| Crystal | Space group | Case | Method | Remark | Result | lab value |
|---|---|---|---|---|---|---|
| Th7Ru3 | P63mc, #186 | - | r²SCAN | - | average volume per atom 27.1 Å³/atom | - |
| Cd4GeSe6 | Cc | - | HSE06 | - | calculated widest band gap in the vicinity of the Fermi level 1.688 eV; calculated occupied-unoccupied gap 1.688 eV | band gap = 1.77 eV (single crystal, direct, photocurrent quantum yield spectra) |
| K2Na2CeS4 | C2/m | - | r2SCAN+rVV10 | - | effective mass of electrons 34.00 m0 | - |
| YAgTe2 | Amm2, #38 | - | r2SCAN+rVV10 | - | T_vis of a 10 nm film 42 %; hyperbolic bandwidth 0.56 eV; average imaginary part of the interband relative permittivity (800–2500 nm) 3.0 | - |
| caledonite (Pb5Cu2(CO3)(SO4)3(OH)6) | - | - | r2SCAN+U+rVV10 | - | O 2p orbital occupancy per atom 4.9; occupied O 2p band centre relative to the VBM -3.39 eV | - |
| K6B2As3P | P1, #1 | - | r²SCAN | - | harmonic average of the effective mass of holes over crystal directions 1.066 m0; maximum zone-centre vibrational frequency of the computational cell 1070 cm^-1; E_mix (ref. K3BP2 and K3BAs2, both C2/c) 0.214 meV per atom | - |
| ordered LaAl0.25Ga0.75 | Cm, #8 | +2% biaxial strain in the (001) plane, other dimensions held | r²SCAN | - | average distance from each atom to its closest neighbor 2.980 angstrom; minimum distance from Ga to its nearest neighbors 2.659 angstrom; maximum first-shell bond length around gallium 2.685 angstrom | - |
| KAgMn2Br6 | C2/c, #15 | - | r2SCAN+U+rVV10 | - | energy above the convex hull 95 meV per atom; crystallographic density Dx 3.86 g/cm3 | - |
| Ca(HF2)F | Cmce, #64 | - | HSE06 | - | calculated E_gap 9.89 eV | - |
| ZrSnPt3Se10 | P3m1 | +1.6% biaxial strain in the (0001) plane, other dimensions held | r2SCAN+D3(BJ) | - | average distance from each atom to its closest neighbor 2.602 angstrom; minimum distance from Zr to its nearest neighbors 2.694 angstrom; maximum first-shell bond length around zirconium 2.703 angstrom | - |
| Nb2V2W3 | C2/m, #12 | - | r²SCAN | - | Nb 4d PDOS at EF (states/eV/Nb atom) 0.58; V 3d PDOS at EF (states/eV/V atom) 1.08; W 5d PDOS at EF (states/eV/W atom) 0.41 | - |
| ordered InP0.5Sb0.5 | P-3m1, #164 | neutral In-on-P antisite defect (In_P) (site 2 of 2), 36-atom cell, from the pure elements | PET-OMat-S (machine-learned potential) | - | energy of formation 0.37 eV | - |
| NaCa2TiCl8 | P2/m, #10 | - | r2SCAN+U+rVV10 shifted to the HSE06 gap | - | threshold energy for direct absorption of 1 per micrometer 4.36 eV; calculated optical absorption onset relative to Eg 1.47 eV; threshold energy for direct absorption of 10 per micrometer 4.60 eV; absorption coefficient at 589 nm from direct transitions 0.00 per μm; ideal solar cell efficiency η (thickness L = 0.5 μm, direct absorption) 0.0 % | - |
| Er2Au | Pnma, #62 | - | r²SCAN | - | modulus of elasticity in shear 27 GPa; Young's modulus E 71 GPa | - |
| Ba2GdO4 | I4/mmm, #139 | - | r²SCAN | - | reflectance trough wavelength 490 nm; reflectance at the dip 3 % | - |
| PbB2O3F2 | P31m, #157 | - | r2SCAN+rVV10 | - | harmonic average of the effective mass of holes over crystal directions 1.658 m0 | - |
| chondrodite (Mg5Si2O8F2) | - | free carriers (electrons) | r2SCAN + spin-orbit coupling | - | Seebeck coefficient at 300 K and a carrier concentration of 1e+18 cm⁻³ -389 μV K⁻¹; Seebeck coefficient at 300 K and a carrier concentration of 1e+19 cm⁻³ -200 μV K⁻¹; Seebeck coefficient at 300 K and a carrier concentration of 1e+20 cm⁻³ -61 μV K⁻¹ | - |
| GaSb (gallium antimonide) | - | at 4.5 GPa | vdW-DF3-opt2 | - | average volume per atom 26.9 Å³/atom | - |
| Fm-3m ZrN(100) on Pca21 HfO2(100) | - | - | r2SCAN+rVV10 | - | shortest nearest-neighbor distance across the interface 2.12 angstrom; interface dipole Δ -1.81 eV | - |
| Cs3AcPu2Te6 | C2/m, #12 | - | r2SCAN+rVV10 | - | nearest-neighbour bond length d(Pu–Te) 3.18 angstrom; nearest-neighbour bond length d(Ac–Te) 3.31 angstrom; nearest-neighbour bond length d(Cs–Te) 3.75 angstrom | - |
| HfO2-SiO2 glass (molar ratio 59:41) | - | - | r2SCAN+rVV10 | a learned potential made the glass | dens. 6.307 g/cm3; elastic modulus 104.160 GPa; avg. CN of cations 5.296; mean bond length 1.953 angstrom; energy of formation ΔEf -3.365 eV/atom | - |
| Er3Pt4 | R-3, #148 | - | r²SCAN | metallic, and in good metals electrons carry most of the heat | Pugh's ductility index (B/G) 3.82; speed of longitudinal sound waves 3.38 km/s; shear-wave speed cs 1.49 km/s; average sound velocity 1.68 km/s; TD 185 K; κ_min 0.48 W m-1 K-1 | - |
| F-43m CdTe(110) on P63mc BeO(11-20) | - | - | r2SCAN+rVV10 with HSE06 band edges | - | valence-band offset (CdTe minus BeO) 3.06 eV; conduction-band offset (CdTe minus BeO) -5.25 eV | - |
| Sr2InSbO6 | P21/c | holes | r2SCAN + spin-orbit coupling | - | maximum power factor divided by relaxation time at 300 K 15 ×10¹⁰ W/(m K² s); maximum power factor divided by relaxation time at 600 K 24 ×10¹⁰ W/(m K² s); maximum power factor divided by relaxation time at 900 K 25 ×10¹⁰ W/(m K² s) | - |
| InAlPAs | Pmm2, #25 | at 1.5 GPa | GLLB-SC | - | effective mass of electrons 0.32 m0 | - |
| Rb2FeNpO6 | Fm-3m | - | r2SCAN+U | - | O-site Vzz 6.54 ×10²¹ V/m²; (Vxx − Vyy)/Vzz at the O site 0.00; O NQCC (absolute value) 4.05 MHz; maximum oxygen nuclear quadrupole resonance (NQR) frequency 1.21 MHz | - |
| BaMnB2O5 | P21/c, #14 | - | r2SCAN+U | - | maximum spin moment within an atomic sphere 4.13 μ_B; average spin splitting in the highest 1 eV of occupied states 0.008 eV; average spin splitting within 1 eV above the conduction band minimum 0.028 eV; energy of the most stable non-altermagnetic spin configuration with respect to the most stable altermagnetic one 0.0 meV per magnetic atom | - |
| YNb3S6 | P63/mcm, #193 | free carriers (electrons) | HSE06 + spin-orbit coupling | - | Seebeck coefficient at 300 K and a carrier concentration of 1e+18 cm⁻³ -493 μV K⁻¹; Seebeck coefficient at 300 K and a carrier concentration of 1e+19 cm⁻³ -297 μV K⁻¹; Seebeck coefficient at 300 K and a carrier concentration of 1e+20 cm⁻³ -122 μV K⁻¹ | - |
| BaAgScS3 | Pnma, #62 | - | r²SCAN | - | modulus of elasticity in shear 29.5 GPa; Young's modulus E 75.5 GPa; Poisson's ratio 0.28; crystallographic density Dx 4.61 g/cm3; bulk modulus (K) 56.4 GPa; universal anisotropy index A^U 0.62 | - |
| Pb2SiS4 (lead thiosilicate) | P21/c, #14 | - | r²SCAN | - | average volume per atom 25.9 Å³/atom | volume = 24.43 Å³/atom (diffraction) |
| SrAuSi2 | Cmcm | - | r2SCAN+SOC | - | N(E) within ~0.2 eV of EF 0.335 states/eV per atom | - |
| Ge3SnSeTe3 | P4/mmm, #123 | - | PET-OMAD-S (machine-learned potential) | - | average volume per atom 26.2 Å³/atom | - |